Computed values

- NaCeIn2Br6 in R3: r²SCAN+U field gradient Vzz (Na) 0.168 ×10²¹ V/m², field gradient's asymmetry (Na) 0.00, quadrupole coupling size (Na) 0.423 MHz, highest NQR line (Na) 0.212 MHz
- orthorhombic Y2TiO5 in Pnma: DFT (r2SCAN) field gradient Vzz (Ti) -4.61 ×10²¹ V/m², field gradient's asymmetry (Ti) 0.13, quadrupole coupling size (Ti) 27.6 MHz, highest NQR line (Ti) 5.90 MHz
- YMgRh4Al2 in P4/mmm: DFT (r2SCAN) field gradient Vzz (Y) 1.05 ×10²¹ V/m², field gradient's asymmetry (Y) 0.00, field gradient Vzz (Mg) 0.13 ×10²¹ V/m², field gradient's asymmetry (Mg) 0.00, quadrupole coupling size (Mg) 0.627 MHz, highest NQR line (Mg) 0.188 MHz
- MoNi2Rh6 in C2/m: DFT (r2SCAN) field gradient Vzz (Mo) 0.52 ×10²¹ V/m², field gradient's asymmetry (Mo) 0.69, quadrupole coupling size (Mo) 0.278 MHz, highest NQR line (Mo) 0.077 MHz, field gradient Vzz (Ni) 0.30 ×10²¹ V/m², field gradient's asymmetry (Ni) 0.93
- Sc3MoC4 in Immm: DFT (r2SCAN) field gradient Vzz (Mo) 9.54 ×10²¹ V/m², field gradient's asymmetry (Mo) 0.27, quadrupole coupling size (Mo) 5.08 MHz, highest NQR line (Mo) 1.50 MHz, field gradient Vzz (C) 1.97 ×10²¹ V/m², field gradient's asymmetry (C) 0.09
- KAg3Po2 in C2/m: r²SCAN+rVV10 field gradient Vzz (K) -0.45 ×10²¹ V/m², field gradient's asymmetry (K) 0.62, quadrupole coupling size (K) 0.655 MHz, highest NQR line (K) 0.348 MHz
- chalcopyrite lithium gallium telluride: r²SCAN+rVV10 field gradient Vzz (Li) 0.054 ×10²¹ V/m², field gradient's asymmetry (Li) 0.00, quadrupole coupling size (Li) 0.052 MHz, highest NQR line (Li) 0.026 MHz, field gradient Vzz (Ga) 0.42 ×10²¹ V/m², field gradient's asymmetry (Ga) 0.00
- HfZrNi in Fmmm: DFT (r2SCAN) field gradient Vzz (Hf) -11.6 ×10²¹ V/m², field gradient's asymmetry (Hf) 0.08, quadrupole coupling size (Hf) 948 MHz, highest NQR line (Hf) 203 MHz, field gradient Vzz (Zr) -10.6 ×10²¹ V/m², field gradient's asymmetry (Zr) 0.80
- Ra3Re2O9 in R-3m: DFT (r2SCAN) field gradient Vzz (Re) 1.39 ×10²¹ V/m², field gradient's asymmetry (Re) 0.00, quadrupole coupling size (Re) 65.3 MHz, highest NQR line (Re) 19.6 MHz
- LaY3Ni2 in C2/m: DFT (r2SCAN) field gradient Vzz (La) 8.22 ×10²¹ V/m², field gradient's asymmetry (La) 0.99, quadrupole coupling size (La) 41.0 MHz, highest NQR line (La) 7.85 MHz
- CsCaBiI6 in P312: r²SCAN+rVV10 field gradient Vzz (I) 32.8 ×10²¹ V/m², field gradient's asymmetry (I) 0.41, quadrupole coupling size (I) 545 MHz, highest NQR line (I) 158 MHz
- BaYPd4In2 in P-6m2: DFT (r2SCAN) field gradient Vzz (Ba) -15.4 ×10²¹ V/m², field gradient's asymmetry (Ba) 0.00, quadrupole coupling size (Ba) 87.7 MHz, highest NQR line (Ba) 43.8 MHz, field gradient Vzz (Y) -4.49 ×10²¹ V/m², field gradient's asymmetry (Y) 0.00
- AgNiTe2 in R-3m: DFT (r2SCAN) field gradient Vzz (Ag) -1.50 ×10²¹ V/m², field gradient's asymmetry (Ag) 0.00, field gradient Vzz (Ni) 0.70 ×10²¹ V/m², field gradient's asymmetry (Ni) 0.00, quadrupole coupling size (Ni) 2.74 MHz, highest NQR line (Ni) 1.37 MHz
- YCo2AlC in Cmcm: DFT (r2SCAN) field gradient Vzz (Al) 2.13 ×10²¹ V/m², field gradient's asymmetry (Al) 0.17, quadrupole coupling size (Al) 7.57 MHz, highest NQR line (Al) 2.26 MHz, field gradient Vzz (C) -2.84 ×10²¹ V/m², field gradient's asymmetry (C) 0.27
- Eu2CuS3 in Pnma: DFT (r2SCAN) field gradient Vzz (Cu) 1.37 ×10²¹ V/m², field gradient's asymmetry (Cu) 0.26, quadrupole coupling size (Cu) 7.30 MHz, highest NQR line (Cu) 3.69 MHz
- Sr2Ag6P5 in I4/mmm: DFT (r2SCAN) field gradient Vzz (Sr) 0.13 ×10²¹ V/m², field gradient's asymmetry (Sr) 0.00, quadrupole coupling size (Sr) 0.984 MHz, highest NQR line (Sr) 0.164 MHz
- Sr2Zn4InGa3 in P-4m2: DFT (r2SCAN) field gradient Vzz (Sr) 2.51 ×10²¹ V/m², field gradient's asymmetry (Sr) 0.11, quadrupole coupling size (Sr) 18.5 MHz, highest NQR line (Sr) 3.08 MHz, field gradient Vzz (In) -9.37 ×10²¹ V/m², field gradient's asymmetry (In) 0.00
- scheelite-type strontium chromate: DFT (r2SCAN) field gradient Vzz (Sr) -3.33 ×10²¹ V/m², field gradient's asymmetry (Sr) 0.00, quadrupole coupling size (Sr) 24.5 MHz, highest NQR line (Sr) 4.09 MHz, field gradient Vzz (Cr) 1.87 ×10²¹ V/m², field gradient's asymmetry (Cr) 0.00 [experiment: SrCrO4 (P21/c): field gradient asymmetry = 0.33 (for Sr, by nuclear magnetic resonance), quadrupole coupling = 35 MHz (for Sr, for ⁸⁷Sr, by nuclear magnetic resonance)]
- NaMgBO3 in C2/c: DFT (r2SCAN) field gradient Vzz (Na) 1.38 ×10²¹ V/m², field gradient's asymmetry (Na) 0.15, quadrupole coupling size (Na) 3.48 MHz, highest NQR line (Na) 1.75 MHz, field gradient Vzz (Mg) -0.66 ×10²¹ V/m², field gradient's asymmetry (Mg) 0.73
- La2Pt4Al3Sn in P-4m2: DFT (r2SCAN) field gradient Vzz (La) 7.42 ×10²¹ V/m², field gradient's asymmetry (La) 0.27, quadrupole coupling size (La) 36.9 MHz, highest NQR line (La) 7.86 MHz, field gradient Vzz (Sn) -5.73 ×10²¹ V/m², field gradient's asymmetry (Sn) 0.00
- Ga2GeTe4 in I-42m: r²SCAN+rVV10 field gradient Vzz (Ga) 0.53 ×10²¹ V/m², field gradient's asymmetry (Ga) 0.00, quadrupole coupling size (Ga) 2.20 MHz, highest NQR line (Ga) 1.10 MHz, field gradient Vzz (Ge) -1.74 ×10²¹ V/m², field gradient's asymmetry (Ge) 0.00
- La2Rh3Ge in R-3m: DFT (r2SCAN) field gradient Vzz (Ge) -2.55 ×10²¹ V/m², field gradient's asymmetry (Ge) 0.00, quadrupole coupling size (Ge) 12.1 MHz, highest NQR line (Ge) 2.02 MHz
- YMg7Ni5 in Imm2: DFT (r2SCAN) field gradient Vzz (Y) -2.33 ×10²¹ V/m², field gradient's asymmetry (Y) 0.71
- ZrNiSiP in P4/nmm: DFT (r2SCAN) field gradient Vzz (Zr) -0.42 ×10²¹ V/m², field gradient's asymmetry (Zr) 0.00, quadrupole coupling size (Zr) 1.77 MHz, highest NQR line (Zr) 0.530 MHz, field gradient Vzz (Ni) 2.94 ×10²¹ V/m², field gradient's asymmetry (Ni) 0.00
- ZrNb3In2C2 in P3m1: DFT (r2SCAN) field gradient Vzz (Zr) 4.79 ×10²¹ V/m², field gradient's asymmetry (Zr) 0.00, quadrupole coupling size (Zr) 20.4 MHz, highest NQR line (Zr) 6.11 MHz
- K3CrRh2Se6 in C2/m: DFT (r2SCAN) field gradient Vzz (Cr) 1.71 ×10²¹ V/m², field gradient's asymmetry (Cr) 0.00, quadrupole coupling size (Cr) 6.22 MHz, highest NQR line (Cr) 3.11 MHz, field gradient Vzz (Rh) 0.67 ×10²¹ V/m², field gradient's asymmetry (Rh) 0.03
- Sc5MnPt6 in Immm: DFT (r2SCAN) field gradient Vzz (Mn) 0.23 ×10²¹ V/m², field gradient's asymmetry (Mn) 0.74, quadrupole coupling size (Mn) 1.84 MHz, highest NQR line (Mn) 0.509 MHz
- ZrSi2O6 in C2/c: DFT (r2SCAN) field gradient Vzz (Zr) -4.98 ×10²¹ V/m², field gradient's asymmetry (Zr) 0.84, quadrupole coupling size (Zr) 21.2 MHz, highest NQR line (Zr) 5.75 MHz, field gradient Vzz (Si) 2.13 ×10²¹ V/m², field gradient's asymmetry (Si) 0.38
- NiSiAsO in P4/nmm: DFT (r2SCAN) field gradient Vzz (As) -12.8 ×10²¹ V/m², field gradient's asymmetry (As) 0.00, quadrupole coupling size (As) 96.4 MHz, highest NQR line (As) 48.2 MHz, field gradient Vzz (O) -0.17 ×10²¹ V/m², field gradient's asymmetry (O) 0.00
- europium disilicide in P6/mmm: DFT (r2SCAN) field gradient Vzz (Eu) 2.99 ×10²¹ V/m², field gradient's asymmetry (Eu) 0.16, quadrupole coupling size (Eu) 65.3 MHz, highest NQR line (Eu) 19.5 MHz, field gradient Vzz (Si) -2.43 ×10²¹ V/m², field gradient's asymmetry (Si) 0.05
- HfTi4Ru in C2/m: DFT (r2SCAN) field gradient Vzz (Hf) 13.0 ×10²¹ V/m², field gradient's asymmetry (Hf) 0.42, quadrupole coupling size (Hf) 1063 MHz, highest NQR line (Hf) 224 MHz, field gradient Vzz (Ru) 4.83 ×10²¹ V/m², field gradient's asymmetry (Ru) 0.82
- La5Ag3 in P6_3/mcm: DFT (r2SCAN) field gradient Vzz (Ag) -4.54 ×10²¹ V/m², field gradient's asymmetry (Ag) 0.46